Q: What does DFT-LDA give for Co2Pt (P-3m1, trigonal)?
A: The net magnetization is 1.20 μB per atom.

Task: estimate the DFT (PBEsol) result for HfTiSi4C6 (Cm, monoclinic).
Answer: frequency of the lowest Γ-point optical mode (negative values denote imaginary frequencies) 133.5 cm^-1

Task: estimate the hybrid DFT (HSE06) result for BeZn3Se2Te2 (Pmm2, orthorhombic).
Answer: theoretical energy band gap 2.35 eV

Task: estimate the DFT (r2SCAN) result for CaCu7O12 (Im-3, cubic).
Answer: closest Cu–O contact distance 1.84 Å and closest Ca–O contact distance 2.57 Å

Q: What does PBEsol+DMFT at 600 K with a fixed double counting, paramagnetic give for Ni5Pd2Cu (P4/mmm, tetragonal) (double counting: fixed, bands: pbesol, kelvin: 600)?
A: The E_g (DMFT, paramagnetic) is 0.0 eV, the mass enhancement m*/m from DFT+DMFT is 2.10, the DMFT Sommerfeld coefficient per mole of formula units is 112.3 mJ/(mol K²), the largest dynamically screened local magnetic moment along a single axis in the paramagnetic phase (DMFT) is 0.38 μ_B and the largest instantaneous local magnetic moment along one axis from DMFT is 1.06 μ_B.

Q: What does r²SCAN+rVV10 give for monolayer HfSe2 on RuO2(110)?
A: The energy per unit area to separate the interface into unrelaxed slabs is 0.341 J m-2, the equilibrium interlayer distance d_eq is 2.36 Å, the work function Φ of the contact is 5.46 eV and the vacuum-level shift ΔE_vac upon sheet adsorption is 0.0371 eV.

Q: What does DFT (r2SCAN) give for a neutral Al vacancy in Fe3Al2Si4 (Cmcm) (Al-rich)?
A: The formation energy of the unrelaxed defect is 2.38 eV and the change in net magnetisation is 0.0 μ_B.

Task: estimate the DFT (r2SCAN) result for Pd2InSb (P-6m2).
Answer: n(Sb 5s) per atom summed over filled states 1.6, DOS-weighted average of E − E_F over occupied Sb 5s states -9.51 eV, n(Sb 5p) per atom summed over filled states 3.2 and DOS-weighted average of E − E_F over occupied Sb 5p states -3.47 eV

Task: estimate the PET-OMAD-S (machine-learned potential) result for substitutional Si on the Al site (Si_Al) (site 2 of 2) in NbPt12Al3 (P4/mmm, tetragonal) (site fraction 1/6).
Answer: ΔE_sub 1.21 eV

Q: What does DFT (r2SCAN) give for Rb2Zn3Se4 (Ibam, orthorhombic)?
A: The band gap E_g neglecting spin-orbit coupling (r2SCAN) is 2.77 eV.

Q: What does r²SCAN+rVV10 give for an orthorhombic Si2N2O(010)/tetragonal TeO2(101) stack?
A: The interface separation energy is 1.70 J m-2, the minimum interfacial distance is 1.59 Å and the interface dipole is 0.07 eV.

Task: estimate the DFT (r2SCAN) result for the (11-20) surface of Mo2GaC (R3m) (4.5 Å film).
Answer: theoretical energy band gap 0.00 eV
In experiments on bulk Mo2GaC (P63/mmc), the band gap is 0 eV (a metal, no gap).

Q: What does DFT (PBEsol) give for CoCu3Al2 (P4mm, tetragonal)?
A: The mean atomic volume is 11.9 A^3/atom.

Task: estimate the DFT (PBEsol) result for the (100) surface of KGeNO (Pca21) (14.4 Å film).
Answer: theoretical E_g^dir 2.363 eV

Q: What does DFT (r2SCAN) give for Rh2PtB2 (Cc)?
A: The density of states at the Fermi level is 0.30 per eV per atom.

Q: What does DFT (r2SCAN) give for a statistically disordered mixed crystal of BaSn0.5Zr0.5(PO4)2 (C2/m, monoclinic)?
A: The enthalpy of formation is -2.83 eV atom⁻¹.

Q: What does r²SCAN+rVV10 give for a B2 NdCd(100)/rhombohedral MgCO3(10-14) stack?
A: The minimum interfacial distance is 2.43 Å and the interface dipole is 0.20 eV.

Task: estimate the r²SCAN+rVV10 with HSE06 band edges result for a film of cubic SrS(100) on trigonal CaMg2Sb2(10-11).
Answer: VBO (SrS − CaMg2Sb2) -2.07 eV and CBO (SrS − CaMg2Sb2) 0.173 eV

Q: What does DFT (r2SCAN) give for ScIn2CrS6 (R3, rhombohedral)?
A: The incompressibility is 88 GPa.

Task: estimate the TASK result for GaSiO3 (P-31m).
Answer: conduction-band effective mass 0.45 m_0

Q: What does HSE06+SOC give for p-type carriers in KAg2PS4 (I-42m, tetragonal)?
A: The Seebeck coefficient at 900 K and a carrier concentration of 1e+18 cm⁻³ is 621 μV K⁻¹, the Seebeck coefficient at 900 K and a carrier concentration of 1e+19 cm⁻³ is 425 μV K⁻¹, the Seebeck coefficient at 900 K and a carrier concentration of 1e+20 cm⁻³ is 247 μV K⁻¹ and the Seebeck coefficient at 900 K and a carrier concentration of 1e+21 cm⁻³ is 122 μV K⁻¹.

Task: estimate the DFT (r2SCAN) result for the (101) surface of Ba2Rh3IrGe4 (P-4m2) (ending in 2 Ge over 2 Rh).
Answer: work function φ 4.14 eV

Task: estimate the DFT (r2SCAN) result for amorphous nickel-iridium-aluminum-phosphorus (36 at.% Ni, 28 at.% Ir, 20 at.% Al and 16 at.% P) (remark: a learned potential made the glass; this method failed its lab check).
Answer: total thermal conductivity at 600 K 8.48 W/(m K)

Task: estimate the r²SCAN+rVV10 result for YI2F (Immm, orthorhombic).
Answer: energy above the ground-state hull 46 meV per atom, atomization energy per atom 4.58 eV atom⁻¹, ρ 4.44 g/cc and SOC-corrected formation energy -2.538 eV atom⁻¹